Calculated properties

| formula | space group | system | theory | formation enthalpy [eV atom⁻¹] | experiment |
|---|---|---|---|---|---|
| Zr2Pt3Si (zirconium platinum silicide) | R-3m, #166 | - | r2SCAN | -1.0 | - |
| BaAuH3 (barium gold hydride) | P4/mbm, #127 | - | r2SCAN | -0.4 | - |
| H2Si2Te | Cmcm, #63 | - | r2SCAN+rVV10 | 0.1 | - |
| TiSnPo | P4/nmm | - | r2SCAN+rVV10 | -0.3 | - |
| As2Se3 | R-3m | - | rev-vdW-DF2 | -0.1 | As2Se3 (phase not stated): formation enthalpy = -102.51 kJ/mol (single crystal, 298.15 K) |
| LaRhGe (lanthanum rhodium germanide) | P4/nmm, #129 | - | PBE | -0.8 | - |
| ordered Hf0.25Ti0.25Zr0.5O2 | I-42m, #121 | - | PBE | -3.4 | - |
| Cr2VO7 (chromium vanadium oxide) | P21, #4 | - | r2SCAN+U | -2.0 | - |
| BiScAl2N4 (bismuth scandium aluminum nitride) | R-3m, #166 | - | PBEsol | -0.8 | - |
| Co5Si2 (cobalt silicide) | R-3m, #166 | - | PBE | -0.3 | - |
| Sc2TaMoC4 | P63/mmc | - | r2SCAN | -0.6 | - |
| MnFe | Pm-3m | - | r2SCAN | 0.1 | - |
| CeNiP (cerium nickel phosphide) | P63/mmc, #194 | - | r2SCAN | -1.3 | - |
| LiPtCu6 | P4/mmm | - | r2SCAN | -0.1 | - |
| GdRbSTe | Pmmn, #59 | - | r2SCAN+rVV10 | -1.9 | - |
| LiRuCuSi (lithium ruthenium copper silicide) | P4/nmm, #129 | - | PBEsol | -0.4 | - |
| C4MoSi3 | P3m1, #156 | - | PBEsol | 0.0 | - |
| Sc2N | P-3m1 | - | r2SCAN | -1.4 | - |
| Cs4CaCr3I12 (cesium calcium chromium iodide) | Im-3, #204 | - | r2SCAN | -1.3 | - |
| Al2BGaInP5 | R3m, #160 | - | r2SCAN | -0.4 | - |
| MgRh2Tl intermetallic | P4/mmm, #123 | - | r2SCAN | -0.3 | - |
| BaSnTe2 (barium tin telluride) | R-3m, #166 | - | PBEsol | -1.0 | - |
| CrHO2 | Pna21, #33 | - | r2SCAN+U | -1.9 | Cr2O3(H2O) (phase not stated): formation enthalpy = -358 kcal/mol (298 K) |
| Ca3Sb | P63/mmc | - | PBE | -0.5 | - |
| Cs2TlBiH2 (cesium thallium bismuth hydride) | Imm2, #44 | - | r2SCAN | -0.3 | - |
| NaAlH4 (sodium aluminum hydride) | Cmcm, #63 | - | r2SCAN | -0.2 | NaAlH4 (I41/a): formation enthalpy = -116 kJ/mol |
| Li2MgPd3In2 intermetallic | Pmmm, #47 | without spin polarization | r2SCAN+rVV10 | -0.6 | - |
| ScTiMo2C4 | P-3m1 | - | PBEsol | -0.5 | - |
| Cu2BeS2 (copper beryllium sulfide) | I-42d, #122 | - | HSE06 | -0.6 | - |
| ScRhZn2 intermetallic | Fm-3m, #225 | - | PBE | -0.5 | - |
| YIrSi (yttrium iridium silicide) | P-6m2, #187 | - | r2SCAN | -1.0 | - |
| A-type Y2O3 | P-3m1 | - | r2SCAN | -3.8 | Y2O3 (Ia-3): formation enthalpy = -1907 kJ/mol (298 K) |